First-principles data

According to DFT-r2SCAN, TiTa2W6 [P-31m] has a volume of 16.3 Å³/atom.
According to DFT-r2SCAN, CuGaGeS4 [I-4, tetragonal] has a volume of 20.1 Å³/atom.
According to MACE-MPA-0 (machine-learned potential), Sc2TaNbO8 [Pnc2] (-1.2% biaxial strain in the (001) plane) has a volume of 11.7 Å³/atom.
According to r2SCAN+D3(BJ), TaNbI6Br2 [C2, monoclinic] (ε_[010] = +1.5%, uniaxial) has a volume of 35.0 Å³/atom.
At the r2SCAN+rVV10 level, CsCaI2Cl [P4/mmm, tetragonal] shows a volume of 40.5 Å³/atom.
According to DFT-r2SCAN, SrNi2Ga2 [I4/mmm, tetragonal] has a volume of 18.2 Å³/atom.
At the DFT-PBEsol level, rock-salt NaH shows a volume of 13.8 Å³/atom. In the lab, it shows a volume of 14.53 Å³/atom (diffraction).
According to SevenNet-0 (machine-learned potential), Sr2HgF6 [Immm, orthorhombic] has a volume of 16.2 Å³/atom.
According to r2SCAN+rVV10, C12H12Cl2N2Zn [P2_1/m, monoclinic] has a volume of 10.7 Å³/atom.
At the DFT-r2SCAN level, Sr7CdO8 [Fm-3m] shows a volume of 16.6 Å³/atom.
At the r2SCAN+rVV10 level, RbHCl2 [I4/mcm, tetragonal] shows a volume of 25.3 Å³/atom.
At the DFT-PBEsol level, Zr4InGa [I422, tetragonal] shows a volume of 21.0 Å³/atom.
According to DFT-HSE06, AgAsS [Pnma, orthorhombic] has a volume of 23.7 Å³/atom.
According to MACE-MPA-0 (machine-learned potential), Zn2SSe [Cm, monoclinic] has a volume of 22.0 Å³/atom.
According to DFT-r2SCAN, VNi2Pt2 [C2/c, monoclinic] has a volume of 12.9 Å³/atom.
According to DFT-r2SCAN, La2Pd3ZnAl4 [P-4m2, tetragonal] has a volume of 19.9 Å³/atom.
At the DFT-HSE06 level, NiZn2Si [I4/mmm, tetragonal] shows a volume of 12.8 Å³/atom.
According to DFT-r2SCAN, Zr2NiCu3Si4 [P-4m2, tetragonal] has a volume of 14.1 Å³/atom.
According to DFT-r2SCAN, NaCdP [P4/nmm, tetragonal] has a volume of 22.1 Å³/atom.
According to r2SCAN+U, MgFeTi4O10 [Amm2, orthorhombic] has a volume of 11.5 Å³/atom.
According to DFT (LDA), BeCu2SnS4 [I-42m, tetragonal] has a volume of 17.4 Å³/atom.
At the DFT-r2SCAN level, Mg2RuSi2 [C2/m] shows a volume of 16.8 Å³/atom.
According to HSE06+D3(BJ), BiSAt [P2_1/m, monoclinic] (ε_[100] = +1.5%, uniaxial) has a volume of 33.8 Å³/atom.
At the DFT-r2SCAN level, Ni14CuSn [Amm2, orthorhombic] shows a volume of 11.2 Å³/atom.